Simulation summary

## InAlPAs in P3m1, +1.2% biaxial strain in the (0001) plane
PET-MAD-S 1.6 (machine-learned potential) results
average κL at 300 K: 34.52 W m⁻¹ K⁻¹
κph(300 K) perpendicular to the c axis: 37.63 W m⁻¹ K⁻¹
κL,c(300 K): 28.31 W m⁻¹ K⁻¹
mean phonon thermal conductivity κph at 300 K, excluding phonon-isotope scattering: 34.60 W m⁻¹ K⁻¹

## antifluorite dilithium selenide
PET-OMat-S (machine-learned potential) results
average κL at 300 K: 8.640 W m⁻¹ K⁻¹
mean phonon thermal conductivity κph at 300 K, excluding phonon-isotope scattering: 9.260 W m⁻¹ K⁻¹

## aluminium arsenide (AlAs)
GGA-PBEsol results
average κL at 300 K: 74.44 W m⁻¹ K⁻¹
mean phonon thermal conductivity κph at 300 K, excluding phonon-isotope scattering: 74.44 W m⁻¹ K⁻¹
expt.: thermal conductivity = 84 W/(m K) (bulk, approximate value)

## MgMoN2 in P63/mmc, at 8 GPa
PET-OMat-S (machine-learned potential) results
average κL at 300 K: 65.08 W m⁻¹ K⁻¹
κph(300 K) perpendicular to the c axis: 81.21 W m⁻¹ K⁻¹
κL,c(300 K): 32.83 W m⁻¹ K⁻¹
mean phonon thermal conductivity κph at 300 K, excluding phonon-isotope scattering: 82.38 W m⁻¹ K⁻¹

## KNa2Sb in Fm-3m, No. 225, under 1.5 GPa
PET-MAD-S 1.6 (machine-learned potential) results
average κL at 300 K: 2.489 W m⁻¹ K⁻¹
mean phonon thermal conductivity κph at 300 K, excluding phonon-isotope scattering: 2.495 W m⁻¹ K⁻¹

## rock-salt zinc monoxide in Fm-3m, No. 225
GGA-PBEsol results
average κL at 300 K: 9.639 W m⁻¹ K⁻¹
mean phonon thermal conductivity κph at 300 K, excluding phonon-isotope scattering: 9.766 W m⁻¹ K⁻¹
expt.: ZnO (P63mc): thermal conductivity = 54 W/(m K) (300 K, handbook value)

## half-Heusler hafnium nickel stannide in F-43m, No. 216, under biaxial strain of +2.4% in the (001) plane
PET-OMAD-S (machine-learned potential) results
average κL at 300 K: 12.32 W m⁻¹ K⁻¹
κph(300 K) perpendicular to the c axis: 11.48 W m⁻¹ K⁻¹
κL,c(300 K): 14.00 W m⁻¹ K⁻¹
mean phonon thermal conductivity κph at 300 K, excluding phonon-isotope scattering: 12.61 W m⁻¹ K⁻¹
expt.: unstrained HfNiSn (MgAgAs type, F-43m): thermal conductivity = 7 W/(m K) (298 K, approximate value); unstrained HfNiSn (half-Heusler, F-43m): thermal conductivity = 6.7 W/(m K) (298 K); unstrained HfNiSn (half-Heusler, MgAgAs type, F-43m): thermal conductivity = 7 W/(m K) (298 K)

## anatase (titanium(IV) oxide), under biaxial strain of +3% in the (110) plane
PET-MAD-S 1.6 (machine-learned potential) results
average κL at 300 K: 6.768 W m⁻¹ K⁻¹
κph(300 K) perpendicular to the c axis: 8.246 W m⁻¹ K⁻¹
κL,c(300 K): 3.810 W m⁻¹ K⁻¹
mean phonon thermal conductivity κph at 300 K, excluding phonon-isotope scattering: 6.781 W m⁻¹ K⁻¹
expt.: TiO2 (I41/amd): thermal conductivity = 13.9 W/(m K) (film, 345 nm, in the basal plane, 295 K, beam-offset time-domain thermoreflectance), thermal conductivity = 4.3 W/(m K) (film, 345 nm, along c, 295 K, time-domain thermoreflectance); TiO2 (anatase, I41/amd): thermal conductivity = 5.7 W/(m K) (300 nm polycrystalline sputtered film, through-thickness, electrical conductivity below 3 S/m, pulsed light heating thermoreflectance)

## 2H-silver gallate
PET-MAD-S 1.6 (machine-learned potential) results
average κL at 300 K: 20.23 W m⁻¹ K⁻¹
κph(300 K) perpendicular to the c axis: 19.31 W m⁻¹ K⁻¹
κL,c(300 K): 22.06 W m⁻¹ K⁻¹
mean phonon thermal conductivity κph at 300 K, excluding phonon-isotope scattering: 20.47 W m⁻¹ K⁻¹

## lanthanum sulfofluoride (LaSF) in P4/nmm, No. 129, under biaxial strain of +3% in the (001) plane
PET-MAD-S 1.6 (machine-learned potential) results
average κL at 300 K: 3.079 W m⁻¹ K⁻¹
κph(300 K) perpendicular to the c axis: 3.063 W m⁻¹ K⁻¹
κL,c(300 K): 3.112 W m⁻¹ K⁻¹
mean phonon thermal conductivity κph at 300 K, excluding phonon-isotope scattering: 3.083 W m⁻¹ K⁻¹

## YBi2O4Cl in P4/mmm, No. 123
PET-OMat-S (machine-learned potential) results
average κL at 300 K: 5.223 W m⁻¹ K⁻¹
κph(300 K) perpendicular to the c axis: 7.470 W m⁻¹ K⁻¹
κL,c(300 K): 0.731 W m⁻¹ K⁻¹
mean phonon thermal conductivity κph at 300 K, excluding phonon-isotope scattering: 5.240 W m⁻¹ K⁻¹

## Ga3BP4 in P-43m, No. 215
PET-MAD-S 1.6 (machine-learned potential) results
remark: doubtful
average κL at 300 K: 49.04 W m⁻¹ K⁻¹
mean phonon thermal conductivity κph at 300 K, excluding phonon-isotope scattering: 51.93 W m⁻¹ K⁻¹

## InAlN2 in R3m, +1.6% biaxial strain in the (0001) plane
PET-OMAD-S (machine-learned potential) results
average κL at 300 K: 61.47 W m⁻¹ K⁻¹
κph(300 K) perpendicular to the c axis: 64.58 W m⁻¹ K⁻¹
κL,c(300 K): 55.23 W m⁻¹ K⁻¹
mean phonon thermal conductivity κph at 300 K, excluding phonon-isotope scattering: 62.01 W m⁻¹ K⁻¹

## alpha-calcium difluoride, under biaxial strain of -1% in the (111) plane
PET-OMat-S (machine-learned potential) results
average κL at 300 K: 7.369 W m⁻¹ K⁻¹
κph(300 K) perpendicular to the c axis: 7.528 W m⁻¹ K⁻¹
κL,c(300 K): 7.051 W m⁻¹ K⁻¹
mean phonon thermal conductivity κph at 300 K, excluding phonon-isotope scattering: 7.397 W m⁻¹ K⁻¹
expt.: unstrained CaF2 (Fm-3m): thermal conductivity = 9.7 W/(m K) (Kodak Irtran 3); unstrained CaF2 (cubic, Fm-3m): thermal conductivity = 9.71 W/(m K) (single crystal, 309 K); unstrained CaF2 (fluorite, Fm-3m): thermal conductivity = 9.71 W/(m K)

## zinc-blende cadmium monosulfide in F-43m, No. 216, uniaxially strained by +2.4% along [111]
GGA-PBEsol results
average κL at 300 K: 15.94 W m⁻¹ K⁻¹
κph(300 K) perpendicular to the c axis: 15.40 W m⁻¹ K⁻¹
κL,c(300 K): 17.03 W m⁻¹ K⁻¹
mean phonon thermal conductivity κph at 300 K, excluding phonon-isotope scattering: 16.74 W m⁻¹ K⁻¹
expt.: CdS (phase not stated): thermal conductivity = 20 W/(m K) (along c, 300 K, impurities at least 1e16 cm-3); unstrained CdS (greenockite, P63mc): thermal conductivity = 14 W/(m K) (in the basal plane); unstrained CdS (wurtzite, P63mc): thermal conductivity = 0.16 W/(cm K), or 16 W/(m K) (298 K)

## zinc-blende ZnS, under 4.5 GPa
PET-OMAD-S (machine-learned potential) results
average κL at 300 K: 44.94 W m⁻¹ K⁻¹
mean phonon thermal conductivity κph at 300 K, excluding phonon-isotope scattering: 53.21 W m⁻¹ K⁻¹
expt.: ZnS (cubic, F-43m): thermal conductivity = 27 W/(m K) (single crystal, undoped)

## ordered Al0.75In0.25P in P-43m, No. 215
PET-OMAD-S (machine-learned potential) results
average κL at 300 K: 26.14 W m⁻¹ K⁻¹
mean phonon thermal conductivity κph at 300 K, excluding phonon-isotope scattering: 26.20 W m⁻¹ K⁻¹

## cubic SrF2 in Fm-3m, at 5 GPa
PET-OMAD-S (machine-learned potential) results
average κL at 300 K: 14.09 W m⁻¹ K⁻¹
mean phonon thermal conductivity κph at 300 K, excluding phonon-isotope scattering: 14.12 W m⁻¹ K⁻¹
expt.: SrF2 (cubic, Fm-3m) at ambient pressure: thermal conductivity = 8.3 W/(m K) (single crystal, 300 K)

## zinc-blende CdSe in F-43m
GGA-PBEsol results
average κL at 300 K: 8.603 W m⁻¹ K⁻¹
mean phonon thermal conductivity κph at 300 K, excluding phonon-isotope scattering: 8.901 W m⁻¹ K⁻¹
expt.: CdSe (hexagonal, P63mc): thermal conductivity = 0.09 W/(cm K)

## cadmium(II) telluride (CdTe), under biaxial strain of +0.5% in the (001) plane
PET-OMat-S (machine-learned potential) results
average κL at 300 K: 5.870 W m⁻¹ K⁻¹
κph(300 K) perpendicular to the c axis: 5.886 W m⁻¹ K⁻¹
κL,c(300 K): 5.836 W m⁻¹ K⁻¹
mean phonon thermal conductivity κph at 300 K, excluding phonon-isotope scattering: 5.973 W m⁻¹ K⁻¹
expt.: unstrained CdTe (F-43m): thermal conductivity = 0.06 W/(cm K) (300 K); unstrained CdTe (sphalerite, F-43m): thermal conductivity = 5.85 W/(m K) (300 K)

## magnesium thioindate (MgIn2S4) in Fd-3m, No. 227
PET-MAD-S 1.6 (machine-learned potential) results
average κL at 300 K: 6.433 W m⁻¹ K⁻¹
mean phonon thermal conductivity κph at 300 K, excluding phonon-isotope scattering: 6.450 W m⁻¹ K⁻¹

## delafossite copper aluminum dioxide in R-3m, No. 166, under 8 GPa
PET-OMat-S+D3(BJ) (machine-learned potential) results
average κL at 300 K: 65.34 W m⁻¹ K⁻¹
κph(300 K) perpendicular to the c axis: 63.55 W m⁻¹ K⁻¹
κL,c(300 K): 68.94 W m⁻¹ K⁻¹
mean phonon thermal conductivity κph at 300 K, excluding phonon-isotope scattering: 66.25 W m⁻¹ K⁻¹
expt.: CuAlO2 (delafossite, R-3m) at ambient pressure: thermal conductivity = 3.5 W/(m K) (298 K, bulk material)

## zinc-blende ZnSe in F-43m
GGA-PBEsol results
average κL at 300 K: 19.39 W m⁻¹ K⁻¹
mean phonon thermal conductivity κph at 300 K, excluding phonon-isotope scattering: 20.41 W m⁻¹ K⁻¹
expt.: thermal conductivity = 0.19 W/(cm K), or 19 W/(m K) (298 K)

## AlBN2 in Pmc21
GGA-PBEsol results
average κL at 300 K: 72.77 W m⁻¹ K⁻¹
mean phonon thermal conductivity κph at 300 K, excluding phonon-isotope scattering: 73.95 W m⁻¹ K⁻¹

## rock-salt CaO in Fm-3m
PET-OMat-S (machine-learned potential) results
average κL at 300 K: 20.85 W m⁻¹ K⁻¹
mean phonon thermal conductivity κph at 300 K, excluding phonon-isotope scattering: 21.51 W m⁻¹ K⁻¹
expt.: thermal conductivity = 13.9 W/(m K) (ceramic, pore-free)

## tetragonal zirconium(IV) oxide, under 2.5 GPa
PET-MAD-S 1.6 (machine-learned potential) results
average κL at 300 K: 5.433 W m⁻¹ K⁻¹
κph(300 K) perpendicular to the c axis: 5.928 W m⁻¹ K⁻¹
κL,c(300 K): 4.442 W m⁻¹ K⁻¹
mean phonon thermal conductivity κph at 300 K, excluding phonon-isotope scattering: 5.453 W m⁻¹ K⁻¹
expt.: ZrO2 (tetragonal (Y-TZP), P42/nmc) at ambient pressure: thermal conductivity = 3 W/(m K) (ceramic, yttria-stabilised); ZrO2 (tetragonal, P42/nmc) at ambient pressure: thermal conductivity = 2.5 W/(m K) (ceramic, 293 K, Y2O3-stabilised (Y-TZP)), thermal conductivity = 3 W/(m K) (ceramic, yttria-stabilised (Y-TZP))

## c-boron nitride, under biaxial strain of -1.5% in the (001) plane
PET-OMat-S+D3(BJ) (machine-learned potential) results
average κL at 300 K: 901.4 W m⁻¹ K⁻¹
κph(300 K) perpendicular to the c axis: 885.1 W m⁻¹ K⁻¹
κL,c(300 K): 933.9 W m⁻¹ K⁻¹
mean phonon thermal conductivity κph at 300 K, excluding phonon-isotope scattering: 1827 W m⁻¹ K⁻¹
expt.: unstrained BN (cubic, F-43m): thermal conductivity = 6 W/(cm K) (300 K), thermal conductivity = 748 W/(m K) (300 K); unstrained BN (zincblende, F-43m): thermal conductivity = 7.4 W/(cm K), or 740 W/(m K)

## InAl2P3 in Imm2, No. 44
PET-OMAD-S+D3(BJ) (machine-learned potential) results
average κL at 300 K: 26.66 W m⁻¹ K⁻¹
mean phonon thermal conductivity κph at 300 K, excluding phonon-isotope scattering: 26.71 W m⁻¹ K⁻¹

## Hf2N2S in P-3m1, No. 164, under 6 GPa
PET-OMAD-S (machine-learned potential) results
average κL at 300 K: 20.34 W m⁻¹ K⁻¹
κph(300 K) perpendicular to the c axis: 24.80 W m⁻¹ K⁻¹
κL,c(300 K): 11.42 W m⁻¹ K⁻¹
mean phonon thermal conductivity κph at 300 K, excluding phonon-isotope scattering: 20.73 W m⁻¹ K⁻¹

## indium monophosphide (InP)
PET-OMAD-S+D3(BJ) (machine-learned potential) results
average κL at 300 K: 58.36 W m⁻¹ K⁻¹
mean phonon thermal conductivity κph at 300 K, excluding phonon-isotope scattering: 58.98 W m⁻¹ K⁻¹
expt.: thermal conductivity = 70 W/(m K) (cubic)

## KYO2 in R-3m, No. 166
PET-OMat-S (machine-learned potential) results
average κL at 300 K: 7.207 W m⁻¹ K⁻¹
κph(300 K) perpendicular to the c axis: 8.979 W m⁻¹ K⁻¹
κL,c(300 K): 3.665 W m⁻¹ K⁻¹
mean phonon thermal conductivity κph at 300 K, excluding phonon-isotope scattering: 7.254 W m⁻¹ K⁻¹

## α-quartz SiO2 in P3121, -1% biaxial strain in the (0001) plane
PET-OMat-S (machine-learned potential) results
average κL at 300 K: 6.510 W m⁻¹ K⁻¹
κph(300 K) perpendicular to the c axis: 4.924 W m⁻¹ K⁻¹
κL,c(300 K): 9.680 W m⁻¹ K⁻¹
mean phonon thermal conductivity κph at 300 K, excluding phonon-isotope scattering: 6.525 W m⁻¹ K⁻¹
expt.: unstrained SiO2 (quartz, P3121): thermal conductivity = 7.6 W/(m K) (293 K), thermal conductivity = 7.24 W/(m K) (single crystal, in the basal plane, 273 K), thermal conductivity = 11.1 W/(m K) (single crystal, along c, 311 K, natural mineral)